Task: estimate the r²SCAN result for Cu3VTe3Se (space group R3m).
Answer: maximum polar-mode LO frequency ω_LO 331 cm⁻¹

Task: estimate the r²SCAN+rVV10 result for rhombohedral Cs2BaO2 (space group R-3m).
Answer: formation enthalpy -1.84 eV atom⁻¹

Task: estimate the r²SCAN result for monoclinic Hf2Zr4Ti (space group C2/m).
Answer: mean atomic volume 22.3 A^3/atom

Task: estimate the r²SCAN with HSE06 band edges result for interstitial Y in Y(CN2)F (space group P21/m) (in equilibrium with the phases into which the crystal would decompose).
Answer: defect formation energy with E_F halfway between the VBM and CBM 3.82 eV

Task: estimate the PBEsol result for orthorhombic In2TeS (space group Pmn21) (remark: doubtful: it relaxed to a cell whose proportions differ from the given one's by over 8%).
Answer: lowest optical phonon frequency at Γ (imaginary shown as negative) 32.48 cm⁻¹, average ε_∞ 14.90 and orientationally averaged refractive index in the long-wavelength limit 3.861

Task: estimate the PBEsol result for Ti2Ag (space group I4/mmm).
Answer: lattice parameter a 2.899 Å and cell length c 11.854 Å
Measurements on Ti2Ag (I4/mmm) find a = 2.95 Å (MoSi2 type (C11b)).

Task: estimate the HISS result for trigonal GeSi2C3 (space group P3m1).
Answer: calculated energy band gap 2.91 eV

Q: What does r²SCAN give for monoclinic LuP3O9 (space group Cc)?
A: The Raman shift Δν̃ of the most intense peak is 1201 cm⁻¹, the strongest Raman peak area as % of total spectral area is 22, the scattering efficiency of the strongest Raman line is 37 ×10⁻⁹ per cm per sr, the spectrally integrated Raman efficiency (all bands) is 170 ×10⁻⁹ per cm per sr and the Tr(ε_∞)/3 is 2.47.

Task: estimate the r²SCAN result for cubic Sr2ScAsO6 (space group Fm-3m).
Answer: maximum oxygen nuclear quadrupole resonance (NQR) frequency 1.79 MHz

Task: estimate the r²SCAN result for orthorhombic LaFe2Al3 (space group Cmcm).
Answer: normalized volume derivative of the magnetic moment, (V/M)(dM/dV) 1.27 and hydrostatic bulk modulus 78.2 GPa

Task: estimate the r²SCAN result for tetragonal Sc4ZrZn (space group P4/mmm).
Answer: net magnetization 0.00 μB/atom

Q: What does r²SCAN give for rhombohedral FeCo3Sb12 (space group R-3)?
A: The net magnetization is 0.00 μB/atom.

Q: What does r²SCAN give for SrAuGe (space group P-6m2)?
A: The interband part of Im ε(ω) at a photon energy of 0.5 eV is 3.0, the interband part of Im ε(ω) at a photon energy of 0.75 eV is 1.8, the interband part of Im ε(ω) at a photon energy of 1 eV is 3.4, the interband part of Im ε(ω) at a photon energy of 1.25 eV is 16, the interband part of Im ε(ω) at a photon energy of 1.5 eV is 22 and the interband part of Im ε(ω) at a photon energy of 2 eV is 10.

Task: estimate the r²SCAN+U and HSE06 result for perovskite KVF3.
Answer: ε(0) 7.1

Q: What does r²SCAN give for tetragonal V2In (space group I4/mmm)?
A: The mean atoms-in-molecules (AIM) charge on V is 0.29 e and the mean atoms-in-molecules (AIM) charge on In is -0.58 e.

Task: estimate the r²SCAN+rVV10 result for monoclinic CsHIBr (space group Pm).
Answer: calculated energy band gap 4.42 eV

Task: estimate the HSE06+D3 result for ZrSe3 (space group P21/m) (+0.8% uniaxial strain along [001]).
Answer: mean atomic volume 24.3 A^3/atom
When unstrained ZrSe3 (P21/m) is measured, the volume is 23.89 Å³/atom (diffraction).

Task: estimate the HSE06@PBE result for tetragonal Ag2AlGaSe4 (space group I-4) (-0.8% biaxial strain in the (001) plane).
Answer: calculated minimum direct energy gap 1.791 eV

Task: estimate the PET-MAD-S 1.6 (machine-learned potential) result for cubic RhSn2 (space group Fm-3m) (+1% biaxial strain in the (001) plane).
Answer: lowest optical phonon frequency at Γ (imaginary shown as negative) 138.0 cm⁻¹

Q: What does MS0 give for tetragonal Sn4GeTe5 (space group I4/mmm) (-1.5% uniaxial strain along [001])?
A: The energy difference ΔE with respect to the unstrained lattice is 3.126 meV/atom and the uniaxial stress (tension positive) is -2.146 GPa.

Task: estimate the r²SCAN result for orthorhombic YZn3Ga2 (space group Immm).
Answer: average Bader volume of Y 15.8 Å3, average Bader volume of Zn 17.4 Å3 and average Bader volume of Ga 19.4 Å3

Q: What does r²SCAN+rVV10 with HSE06 band edges give for a Sb vacancy in cubic Ga4SbAs3 (space group P-43m) (remark: further charges may be stable)?
A: The E_ZPL (hole capture, initial charge 0) is 0.42 eV, the Franck-Condon shift d_FC for capture of a hole by a center of charge 0 is 0.44 eV, the average vibrational quantum for hole capture by a center of charge 0 is 13 meV, the lower bound on the Huang–Rhys factor S for hole capture in charge state 0 is 35.2 and the classical barrier for nonradiative hole capture in charge state 0 is 0.00 eV.

Task: estimate the vdW-DF-cx+U result for monoclinic Ca2MnSbO6 (space group C2/m) (+3.6% shear strain between [001] and [010]) (remark: not the ground state).
Answer: largest local magnetic moment (spin contribution) 3.823 Bohr magnetons

Q: What does MACE-MPA-0+D3(BJ) (machine-learned potential) give for InGaO3 (space group Cmc21) (-0.75% uniaxial strain along [100]) (remark: without LO-TO splitting)?
A: The top zone-centre optical mode is 672 cm⁻¹.

Task: estimate the r²SCAN result for hexagonal Ba3Rh2ZrO9 (space group P63/mmc).
Answer: per-atom electron population of the occupied O(2p) states 5.0 and centre of gravity of the occupied O 2p states with respect to the Fermi energy -3.25 eV

Task: estimate the r²SCAN result for tetragonal Fe2Pt9In (space group P4/mmm).
Answer: calculated band gap in the presence of spin-orbit coupling 0.00 eV

Task: estimate the r²SCAN+rVV10 result for NaCl-type LaP.
Answer: interband part of Im ε(ω) at a photon energy of 0.5 eV 11, interband part of Im ε(ω) at a photon energy of 0.75 eV 10, interband part of Im ε(ω) at a photon energy of 1 eV 9.1, interband part of Im ε(ω) at a photon energy of 1.25 eV 8.4, interband part of Im ε(ω) at a photon energy of 1.5 eV 7.9 and interband part of Im ε(ω) at a photon energy of 2 eV 8.1

Q: What does PBEsol+DMFT at 600 K with J = 0.9 eV and a fixed double counting give for orthorhombic HfMnP (space group Pnma) (j: 0.9, double counting: fixed, bands: pbesol, kelvin: 600)?
A: The minimum of the magnetic-ion character at the VBM and at the CBM (DMFT, 0 if gapless or if the gap is set by a wide band) is 0.00 %.

Task: estimate the r²SCAN+SOC result for monoclinic Bi3AsS3 (space group P21/m) (remark: The undoped crystal's own electrons and holes change the coefficient by 10 μV/K or more up to 10¹⁹ per cm³ at 300 K, up to 10²⁰ at 600 K and up to 10²⁰ at 900 K, and the second set's often at heavier doping and lower temperature too. Those values hang on the gap, and on giving electrons and holes the same relaxation time. r2SCAN usually makes a gap too narrow. HSE06 gives these bands a gap of 0.05 eV).
Answer: undoped Seebeck coefficient along the third-best conducting direction at 300 K -22 μV/K, undoped Seebeck coefficient along the third-best conducting direction at 600 K 26 μV/K and undoped Seebeck coefficient along the third-best conducting direction at 900 K 32 μV/K

Task: estimate the r²SCAN result for tetragonal Sr2MgPd4Si3 (space group P-4m2).
Answer: electric field gradient V_zz at Sr 2.18 ×10²¹ V/m², (V_xx − V_yy)/V_zz at the Sr site 0.73, absolute value of the nuclear quadrupole coupling constant of strontium 16.1 MHz, maximum strontium nuclear quadrupole resonance (NQR) frequency 2.56 MHz, electric field gradient V_zz at Mg 1.08 ×10²¹ V/m² and (V_xx − V_yy)/V_zz at the Mg site 0.00

Task: estimate the r²SCAN result for monoclinic Sc4AuPSe2 (space group P2/m).
Answer: interband part of Im ε(ω) at a photon energy of 0.5 eV 51, interband part of Im ε(ω) at a photon energy of 0.75 eV 36, interband part of Im ε(ω) at a photon energy of 1 eV 16, interband part of Im ε(ω) at a photon energy of 1.25 eV 12, interband part of Im ε(ω) at a photon energy of 1.5 eV 10 and interband part of Im ε(ω) at a photon energy of 2 eV 8.8

Task: estimate the r²SCAN result for CuCrHfS4 (space group Cm).
Answer: energy offset ΔE to the next same-spin valence band 0.00 eV